First-principles data

At the r²SCAN level, orthorhombic YIrIn4 in Pmma, #51 shows a number of electrons in occupied 5p states per In atom of 2.1 and an occupied In 5p band centre relative to E_F of -3.98 eV. At the r²SCAN level, Sc3NiIn5 in P-62m shows a Sc 3d contribution to N(E_F) in states per eV per Sc atom of 0.66, a Ni 3d contribution to N(E_F) in states per eV per Ni atom of 0.19, an In 5s contribution to N(E_F) in states per eV per In atom of 0.020 and an In 5p contribution to N(E_F) in states per eV per In atom of 0.16. According to GGA-PBEsol, vanadium on the Al site in tetragonal NiAl2O4 in I4_1/amd, #141 (1 in 8) (remark: doubtful) has an a of 5.719 Å, a lattice parameter c of 8.106 Å, an average of the 6 shortest interatomic distances from the doping site of 1.946 Å and a ΔV_atom/V_atom of 0.923 %. At the r²SCAN+rVV10 level, MnPt(110) deposited on PtS(100) (remark: this method failed a lab check: work of separation) shows an ideal work of separation of 2.46 J m⁻². At the PET-OMATPES (a learned potential that was trained on r²SCAN), at its own relaxed structure and not DFT's level, monoclinic B2S3 in P21/c shows a ΔE_f of -0.50 eV/atom. When it is measured, the formation enthalpy is -0.523 eV/atom (monoclinic, 298 K). At the an estimate of Ce³⁺'s light (r²SCAN+U ΔSCF and a learned potential's force constants) level, tetragonal Sr2AlSi2O6N in P-42_1m, #113 shows a Ce(III) luminescence Stokes shift (est.) of 0.12 eV and an estimated FWHM of each of the two Ce³⁺ emission bands at room temperature of 146 meV. At the r²SCAN level, monoclinic Co4RhIr3 in C2/m, #12 shows a resistivity–mean free path product along the worst axis of 21.3 ×10⁻¹⁶ Ω m². According to r²SCAN+U, tetragonal TlYCu2F8 in I422, #97 has a number of electrons in occupied 3d states per Cu atom of 9.1, a normalized first moment of the occupied Cu 3d projected density of states about the VBM of -3.52 eV, a number of electrons in occupied 2p states per F atom of 5.6 and a normalized first moment of the occupied F 2p projected density of states about the VBM of -3.33 eV. At the r²SCAN+rVV10 level, monoclinic Sr2YPaP4 in P2/m, #10 shows a shortest Pa–P distance of 2.75 Å, a shortest Y–P distance of 2.85 Å and a shortest Sr–P distance of 3.04 Å. At the r²SCAN+rVV10 level, Y6TiBi2 in P-62m shows a number of electrons in occupied 6p states per Bi atom of 3.9 and an occupied Bi 6p band centre relative to E_F of -2.87 eV. According to r²SCAN+rVV10, orthorhombic K2Np2Se5 in Cmce, #64 has a magnetic moment of 0.67 Bohr magnetons per atom. At the r²SCAN level, Ca2MgRh2Sn3 in Cm shows an average Ca Bader charge of 1.37 e, an average Mg Bader charge of 1.43 e, an average Rh Bader charge of -1.57 e and an average Sn Bader charge of -0.34 e.